Calculated properties

r²SCAN gives Al1 Co1 Cr1 Ir1 (space group F-43m) an elastic constant (C11) of 292 GPa, an elastic constant (C12) of 195 GPa and an elastic constant (C44) of 167 GPa.
PET-OMat-S (machine-learned potential) predicts that Hf3 Sn2 Ta3 (space group R32) has a formation energy of -0.09 eV per atom.
r²SCAN gives Co1 Hf2 Si2 (space group C2/m) a states at the Fermi level per eV per atom of its element (Hf 5d) of 0.44, a states at the Fermi level per eV per atom of its element (Co 3d) of 0.49 and a states at the Fermi level per eV per atom of its element (Si 3p) of 0.097.
r²SCAN+rVV10 gives Cl3 Ga1 In2 (space group P-1) an electrons per atom (filled shells, In 5s) of 1.7, a band centre from the valence band top (filled shells, In 5s) of -3.30 eV, an electrons per atom (filled shells, In 5p) of 1.0, an electrons per atom (filled shells, Ga 4s) of 1.8, a band centre from the valence band top (filled shells, Ga 4s) of -4.05 eV and an electrons per atom (filled shells, Ga 4p) of 1.0.
r²SCAN predicts that a (001) surface slab of Fe1 Sc1 Zr2 (ca. 8 Å thick, in the ordered crystal's own setting, outermost Fe sites occupied by Co) has a net magnetic moment of 0.23 μB per atom.
r²SCAN predicts that Mo1 Nb11 (space group Cmmm) has a bulk modulus of 181 GPa.
GGA-PBEsol predicts that Ba2 O8 Sr1 V2 (space group R-3m) has a mean electronic relative permittivity of 3.998, a long-wavelength refractive index (mean over directions) of 1.999 and a birefringence (extraordinary less ordinary index) of 0.029.
HSE predicts that Bi2 Ir1 Rh1 Zr2 (space group Pm) has a theoretical band gap of 1.27 eV.
r²SCAN+rVV10 shifted to the HSE06 gap gives Ag1 Bi1 S3 Sn1 (space group P2_1/m) a refractive index at 589 nm (at 34° from c) of 4.00, a refractive index at 589 nm (at 26° from a) of 4.65 and a refractive index at 589 nm (along b) of 4.65.
HSE predicts that Au1 Sn1 Sr1 Zn2 (space group Imm2) has a formation energy of -0.43 eV per atom.
r²SCANh gives CdSn2ZnO4 (space group Imm2) a theoretical band gap of 1.46 eV.
r²SCAN predicts that Ag2 Hg1 Se3 Si1 Te1 (space group Cm) (-0.75% biaxial strain parallel to (001)) (remark: without LO-TO splitting) has a highest zone-center phonon frequency of 404 cm⁻¹.
r²SCAN+rVV10 gives Mg2TeS (space group I-42d) a net magnetic moment of 0.00 μB per atom.
r²SCAN gives Co1 Fe2 In1 N1 (space group P4/mmm) a reflectance (450 nm) of 48 %, a reflectance (550 nm) of 45 %, a reflectance (633 nm) of 46 % and a reflectance (650 nm) of 46 %.
DD-RSH-CAM predicts that a carbon atom occupying an oxygen lattice site (C_O) in monoclinic Dy2O3 (space group C2/m) (2a (0, 0, 0)) (remark: 4f levels left out) has a transition level above valence band (+4/+3) of 3.18 eV, a transition level below conduction band (+4/+3) of 3.65 eV, a transition level above valence band (0/-1) of 3.79 eV, a transition level below conduction band (0/-1) of 3.04 eV, a transition level above valence band (-1/-2) of 4.40 eV and a transition level below conduction band (-1/-2) of 2.43 eV.
HSE06 with spin–orbit coupling gives holes in Ag2HgGeTeS3 (space group Cm) a highest power factor over relaxation time (300 K) of 15 ×10¹⁰ W/(m K² s), a highest power factor over relaxation time (600 K) of 31 ×10¹⁰ W/(m K² s) and a highest power factor over relaxation time (900 K) of 43 ×10¹⁰ W/(m K² s).
r²SCAN+U gives Ca1 Cr2 La1 O6 (space group Pmn2_1) a nearest neighbours (Cr–O) of 1.93 Å, a nearest neighbours (Ca–O) of 2.35 Å and a nearest neighbours (La–O) of 2.39 Å.
r²SCAN+rVV10 gives As4 Cd5 Rb2 (space group Cmcm) a volume of 26.7 Å³ per atom. In the lab, it shows a volume of 26.81 Å³/atom (200 K, diffraction).
optPBE-vdW gives Al4 As1 In1 Sb4 (space group Imm2) a hole mass (harmonic mean over directions) of 0.157 m_e.
r²SCAN predicts that LaMg2AuGa (space group I4mm) has an electrons per atom (filled shells, La 5d) of 2.2, a band centre from the Fermi level (filled shells, La 5d) of -1.81 eV, an electrons per atom (filled shells, La 4f) of 0.1, a band centre from the Fermi level (filled shells, La 4f) of -1.28 eV, an electrons per atom (filled shells, Au 5d) of 9.7 and a band centre from the Fermi level (filled shells, Au 5d) of -4.89 eV.
r²SCAN predicts that LiGaCl3 (space group Pnma) has an electron mass (along b) of 1.7 m_e, an electron mass (along c) of 1.8 m_e and an electron mass (along a) of 17 m_e.
a photodiode's simulation (drift-diffusion, with HSE06's gap and AMSET on r²SCAN's bands) gives HT-clinoenstatite MgSiO3 a bandwidth-efficiency product of 0.00 GHz and a quantum efficiency at 193 nm of 0.00 %.
r²SCAN predicts that Ga4 La2 N1 O1 Si4 (space group P4/mmm) has a formation energy of -0.53 eV per atom.
r²SCAN predicts that Co1 Fe1 Ni1 Pt1 (space group Pmmm) has an elastic constant (C44) of 126 GPa, an elastic constant (C55) of 130 GPa and an elastic constant (C66) of 169 GPa.
HSEsol predicts that Ge1 Te3 (space group P2_1/c) has a net magnetic moment of 0.00 μB per atom.
r²SCAN+U gives the (010) surface of CaLaFeO4 (space group Cmc21) a surface ionization energy of 3.94 eV.
r²SCAN+D4 gives C4H9AsO4S (space group Pc) a hole mass (harmonic mean over directions) of 1.692 m_e.
r²SCAN gives Ag3PdF8 (space group C222) a formation energy of -1.33 eV per atom.
r²SCAN predicts that Al1 Ca2 Ga4 Pd3 (space group P-4m2) has a resistivity times mean free path along worst axis of 30.5 ×10⁻¹⁶ Ω m².
r²SCAN gives Ge2 Pt1 (space group P2_1/c) a width of hyperbolic range of 0.00 eV and a mean interband ε2 from 800 to 2500 nm of 39.
r²SCAN+U gives Cr1 F6 W1 (11-20) (space group R-3) (top layer F, then F and F) a filled surface states above valence top of 0.53 eV, an empty surface states below conduction bottom of 0.12 eV and a tensile surface stress averaged over directions of -0.2 N/m.
r²SCAN+rVV10 gives Bi1 S1 Se1 Tl1 (space group R3m) an energy above hull of 3 meV/atom, a cohesive energy of 3.17 eV/atom, a density of 7.75 g/cm³ and a formation energy with spin-orbit coupling of -0.391 eV/atom.